First-principles data

Rb3HgNi2F9 (space group P-3m1) was studied in r²SCAN+U, where its ⟨q_Bader⟩(Rb) equals 0.91 e, its ⟨q_Bader⟩(Hg) equals 1.32 e, its ⟨q_Bader⟩(Ni) equals 1.49 e and its ⟨q_Bader⟩(F) equals -0.78 e.

Within TM, lanthanum on the yttrium site (La(Y)) (next to 2 As and 4 Se) in Y4AsSe3 (space group I4/mmm) (1-in-16 replacement) (remark: doubtful: it includes the strain energy of another functional's geometry) is found to have a substitution energy E_sub of -0.08 eV.

Zr2Pt2In (space group P4_2/mnm) was studied in DFT-r2SCAN, where its Bader volume averaged over Zr sites equals 13.7 Å^3, its Bader volume averaged over Pt sites equals 23.9 Å^3 and its Bader volume averaged over In sites equals 22.0 Å^3.

Ba2Pd4InGe3 (space group P-4m2) was studied in DFT-r2SCAN, where its barium 5p occupation number per atom equals 6.0, its band center ε_5p − EF of occupied Ba states equals -13.35 eV, its palladium 4d occupation number per atom equals 9.3, its band center ε_4d − EF of occupied Pd states equals -3.23 eV, its indium 5s occupation number per atom equals 1.3 and its band center ε_5s − EF of occupied In states equals -5.40 eV.

yttrium ferroborate (space group P3_121) was studied in r²SCAN+U, where its yttrium 4d occupation number per atom equals 1.1, its occupied Y 4d band center relative to the valence band maximum equals -3.36 eV, its iron 3d occupation number per atom equals 5.6, its occupied Fe 3d band center relative to the valence band maximum equals -5.83 eV, its boron 2p occupation number per atom equals 1.0 and its occupied B 2p band center relative to the valence band maximum equals -4.80 eV.

Interstitial H in GeP2 (space group Pbam) was studied in r²SCAN+rVV10 with HSE06 band edges (remark: further charges may be stable), where its (1+/1−) thermodynamic transition level above the valence band edge equals 1.18 eV and its (1+/1−) thermodynamic transition level below the conduction band edge equals 0.46 eV.

Within HSE06 with spin–orbit coupling, holes in B1 calcium monoselenide is found to have a thermoelectric power at 600 K and a carrier density of 1e+18 cm⁻³ of 572 uV/K, a thermoelectric power at 600 K and a carrier density of 1e+19 cm⁻³ of 374 uV/K, a thermoelectric power at 600 K and a carrier density of 1e+20 cm⁻³ of 187 uV/K and a thermoelectric power at 600 K and a carrier density of 1e+21 cm⁻³ of 65 uV/K.

Within DFT-PBEsol, Ta3Mo2 (space group R-3m) is found to have a lowest q = 0 optical phonon frequency ν_opt (minus sign if imaginary) of 140.5 cm-1, a phonon contribution to the basal-plane electrical resistivity at room temperature of 8.918 micro-ohm cm, a phonon-limited resistivity along the c axis at room temperature of 10.55 micro-ohm cm, an electron-phonon mass enhancement parameter λ of 0.320 and an electron mean free path (EMFP) at room temperature of 10.81 nm.

Mg4Pt3Zn (space group I4/mmm) was studied in DFT-r2SCAN, where its interband ε2 at 3 eV equals 7.7 and its interband ε2 at 5 eV equals 4.4.

CdIrF6 (space group R-3) was studied in DFT-HSE06, where its formation energy from the elements equals -1.90 eV/atom.

Within r²SCAN+rVV10, KCeAuS3 (space group Cmcm) is found to have an energy above hull (E_hull) of 17 meV/atom, a cohesive energy Ec of 4.51 eV/atom, a crystal density of 5.33 g/cm3 and a heat of formation with spin-orbit effects included of -1.464 eV/atom.

Within DFT-PBEsol, the (010) facet of PbCdOCl2 (space group P2_1/c) (12.1 Å slab) is found to have a surface electron affinity of 3.60 eV.

Sr3PbTe4 (space group P4/mmm) was studied in DFT-PBEsol, where its lowest q = 0 optical phonon frequency ν_opt (minus sign if imaginary) equals 22.81 cm-1, its mean high-frequency relative permittivity equals 9.698 and its orientationally averaged refractive index in the long-wavelength limit equals 3.114.

The (100) facet of BaMgSi (space group P4/nmm) (terminated by BaMgSi over BaMgSi) was studied in DFT-r2SCAN, where its tensile surface stress τ averaged over in-plane directions equals 0.3 N/m.

Ag6MoF12 (space group R-3) was studied in DFT-r2SCAN, where its shear modulus G equals 4.4 GPa, its elastic modulus (E) equals 12.8 GPa, its negative ratio of transverse to axial strain equals 0.45, its crystal density equals 5.42 g/cm3, its bulk modulus B equals 40.3 GPa and its universal elastic anisotropy index equals 2.4.

C22H46N6S2 (space group P-1) was studied in r²SCAN+rVV10, where its electron DOS mass mde equals 7.7 m_e, its effective density of states in the conduction band at room temperature equals 5.3e+20 cm^-3, its spacing of the two lowest CBs equals 0.02 eV, its valence-band density-of-states effective mass equals 14 m_e, its Nv at room temperature equals 1.3e+21 cm^-3 and its energy separation between the two highest valence bands equals 0.17 eV.

Within DFT-r2SCAN, the (10-10) facet of GdZnIn (space group P6_3/mmc) (terminated by half a layer of Gd over ZnIn) is found to have a specific surface energy of 1.48 J/m^2.

In experiments on TiCoGe (P-62m), a = 6.222, c = 3.728 Å (Fe2P type). Within DFT-PBEsol, TiCoGe (space group P-62m) is found to have a lattice parameter a of 6.086 Å, a cell length c of 3.720 Å, a crystal density of 7.491 g/cm3, a mean NN distance of 2.438 Å, a shortest Ti–neighbor distance in the first coordination shell of 2.592 Å and a first-shell Ti bond distance (max.) of 3.127 Å.

In the lab, ZnO (P63mc) shows a highest zone-centre phonon of 551.7 cm⁻¹ (single crystal, 10 K, inelastic neutron scattering). B3 zinc monoxide was studied in DFT (LDA) (remark: without LO-TO splitting), where its top zone-centre optical mode equals 409 cm-1.

A vacancy on the silver sublattice (V(Ag)) in Ag2ZnSiTe4 (space group I-4) (Wyckoff site 2a, (x, y, z) = (0, 0, 0), atomic chemical potentials minimizing the defect formation energy) was studied in r²SCAN+rVV10 with HSE06 band edges, where its formation energy with the Fermi level at midgap equals -0.21 eV.

Within r²SCAN with HSE06 band edges, nitrogen on the sulfur site (N(S)) in AuAsOS (space group P2_1) (position 2a, x/a = 0.22, y/b = 0.2, z/c = 0.81) (remark: further charges may be stable) is found to have a (0/1−) thermodynamic transition level above the valence band edge of 1.23 eV and a (0/1−) thermodynamic transition level below the conduction band edge of 1.63 eV.

AgCd2GaTe4 (space group I-42m) (+1% biaxial strain in the (001) plane) was studied in DFT-PBEsol (remark: without LO-TO splitting), where its top zone-centre optical mode equals 194 cm-1.

Mg2ScCu (space group P4mm) was studied in r²SCAN+SOC (remark: doubtful), where its ⟨vF⟩ equals 6.186 10⁵ m/s.

Within r²SCAN+rVV10 with HSE06 band edges, bromine on the tellurium site (Br(Te)) in gallium germanium telluride (space group R-3m) (remark: further charges may be stable) is found to have a (1+/1−) thermodynamic transition level above the valence band edge of 0.71 eV and a (1+/1−) thermodynamic transition level below the conduction band edge of 0.18 eV.

The (10-1) facet of (S4)(S6)(As4O6)2 (space group Cm) was studied in r²SCAN+rVV10, where its specific surface energy equals 0.12 J/m^2.

Ca5Al2P6 (space group Pbam) was studied in DFT-r2SCAN, where its shear modulus G equals 44.3 GPa, its elastic modulus (E) equals 108 GPa, its negative ratio of transverse to axial strain equals 0.21, its crystal density equals 2.56 g/cm3, its bulk modulus B equals 62.7 GPa and its universal elastic anisotropy index equals 0.10.

Within DFT-r2SCAN, neodymium iridate (space group Imm2) is found to have a cell volume per atom of 12.7 Å3/atom.

Within r²SCAN+rVV10, fcc palladium(100) on a cubic scandium oxide (110) substrate is found to have a closest atomic contact across the interface of 2.08 Å and an interface dipole of 1.46 eV.

ordered Sb2Se2.25S0.75 (space group P-1) was studied in r²SCAN+rVV10, where its occupied S 3p band center relative to the valence band maximum equals -2.70 eV.

Within DFT-r2SCAN, a neutral vacancy on the cobalt sublattice (V(Co)) in L12 CoPt3 (Co-rich regime) is found to have a defect formation energy (no ionic relaxation) of 1.04 eV and a net moment change of -3.4 μB.

Ba2Pt4Ge3As (space group P-4m2) was studied in DFT-r2SCAN, where its DOS(EF) equals 0.49 per eV per atom.

Within r²SCAN+D3(BJ), CH4N2O (space group P21212) (at 2 GPa) is found to have a cell volume per atom of 7.3 Å3/atom.